Calculated properties

Hf2CuIn [I4/mmm] | r²SCAN | reflectance (450 nm): 43 % | reflectance (550 nm): 47 % | reflectance (633 nm): 52 % | reflectance (650 nm): 51 %
Al2 Rh4 Sc1 Ti1 [P4/mmm, No. 123] | r²SCAN | volume: 14 Å³ per atom
C1 S1 Ti3 [Cmcm, No. 63] | r²SCAN | energy of formation: -1.2 eV per atom
Cr4 Ir5 Zn1 [P4/mmm, No. 123], 193Ir Mössbauer spectrum | r²SCAN | mean isomer shift against Ir metal: 0.89 mm/s
S1 Tl1 Zr3 [Pm-3m, No. 221] | r²SCAN | computed band gap: 0.0 eV
Ba2 O4 Ti1 [I4/mmm, No. 139] | r²SCAN | volume: 15 Å³ per atom [expt.: Ba2 O4 Ti1 (P21/c): volume 17.61 Å³/atom (diffraction)]
ZrTaFeRu [P4mm] | r²SCAN | mean Bader basin volume (Zr): 13.7 Å³ | mean Bader basin volume (Ta): 14.4 Å³ | mean Bader basin volume (Fe): 15.8 Å³ | mean Bader basin volume (Ru): 19.9 Å³
Co3 Mn1 Na3 O8 [R-3m, No. 166] | r2SCAN+U | energy above hull: 8 meV/atom | density: 4.75 g/cm³
2H-SnS2 [P-3m1], Al on Sn's site | r2SCAN+rVV10 with HSE06 band edges | unpaired electrons (charge 0): 1 | unpaired electrons (charge -1): 0.00
Al4PAs2Sb [I-4] | GFN1-xTB (tight binding) | lowest optical phonon at the zone centre (negative if imaginary): 43.83 cm⁻¹
CaHf7O15 [P1] | r²SCAN | volume: 12 Å³ per atom
amorphous silicon-hydrogen (56 at.% Si and 44 at.% H, 2.072 g/cc) | r2SCAN with HSE06's shift (remark: a learned potential made the glass; this method failed a lab check: refractive index) | refractive index at 633 nm: 3.311
Fe1 O6 Te1 Tl1 [P-31c, No. 163] | HSE06 | computed band gap: 1.9 eV
S8 V5 [C2/m, No. 12] | TM | density of states within about 0.4 eV of the Fermi level: 0.468 states/eV per atom | spin polarisation near the Fermi level: 55.62 % | largest spin moment on one atom: 1.829 μB [expt.: ordered moment 1.5 μB (for V, neutron diffraction)]
Al1 Ca2 Cu3 Zn4 [P-4m2, No. 115] | r²SCAN | plasma frequency: 5.89 eV | rms Fermi velocity: 6.98 ×10⁵ m/s | resistivity times mean free path: 10.7 ×10⁻¹⁶ Ω m² | lowest plasma frequency: 4.63 eV | highest plasma frequency: 6.43 eV | resistivity times mean free path along best axis: 8.99 ×10⁻¹⁶ Ω m²
Ag1 Cd1 Cu1 Si1 Te4 [I-4, No. 82], temperature: 300 | r²SCAN | lattice thermal conductivity in its best direction at 300 K by the Boltzmann equation in r2SCAN: 2.12 W/(m K) | mean lattice thermal conductivity with one isotope of each element at 300 K by the Boltzmann equation in r2SCAN: 2.13 W/(m K) | share of the heat-carrying phonons' scattering that is by four-phonon collisions at 300 K by the Boltzmann equation in r2SCAN: 17.7 % | free path beyond which half of the heat is carried at 300 K by the Boltzmann equation in r2SCAN: 107.0 nm | lattice thermal conductivity along a at 300 K by the Boltzmann equation in r2SCAN: 2.12 W/(m K) | lattice thermal conductivity along b at 300 K by the Boltzmann equation in r2SCAN: 2.12 W/(m K)